Calculated properties

With PBEsol, we obtain for Al4C2SSe [I-4, tetragonal] a mean atomic volume of 15.9 Å³ per atom. Calculations on Zr6BAs2 [P-62m, hexagonal] with r2SCAN yield a mean atomic volume of 18.8 Å³ per atom. Calculations on Al3Ga2TlAs6 [P3m1, trigonal] with r2SCAN+SOC yield a mean atomic volume of 23.9 Å³ per atom. Calculations on Mo3YLiO8 [P3m1, trigonal] with r2SCAN+U yield a mean atomic volume of 12.3 Å³ per atom. With r2SCAN+D4, we obtain for C4HN5 [P21/c] a mean atomic volume of 12.3 Å³ per atom. In the lab, C4HN5 (P21/c) shows a volume of 12.72 Å³/atom (200 K, diffraction). With r2SCAN+rVV10, we obtain for Tl2Pb2Se3 [C2/m] a mean atomic volume of 30.4 Å³ per atom. Calculations on TiYF6 [Fm-3m, cubic] with LDA yield a mean atomic volume of 17.0 Å³ per atom. Calculations on LiBi [P4/mmm] with r2SCAN yield a mean atomic volume of 23.9 Å³ per atom. With r2SCAN, we obtain for LaBa3 [P-6m2, hexagonal] a mean atomic volume of 57.2 Å³ per atom. With PBEsol, we obtain for AgBC4N4 [P-43m, cubic] (P = 3 GPa) a mean atomic volume of 17.3 Å³ per atom. Calculations on Si7C [P-4m2, tetragonal] ((110) biaxial strain, ε = -2.4%) with mBEEF yield a mean atomic volume of 16.6 Å³ per atom. With r2SCAN+rVV10, we obtain for XeF3 [P2_1/c, monoclinic] a mean atomic volume of 17.7 Å³ per atom. Calculations on C6H4ClNO [P21] (+1% biaxial strain in the (100) plane) with rVV10 yield a mean atomic volume of 11.6 Å³ per atom. Calculations on NbIr3Ga2 [P4/mmm] with r2SCAN yield a mean atomic volume of 14.5 Å³ per atom. With r2SCAN, we obtain for SnAlZr10Sb4 [I422, tetragonal] a mean atomic volume of 21.9 Å³ per atom. With PBEsol, we obtain for Pb4GeSn3 [P-43m, cubic] a mean atomic volume of 36.4 Å³ per atom.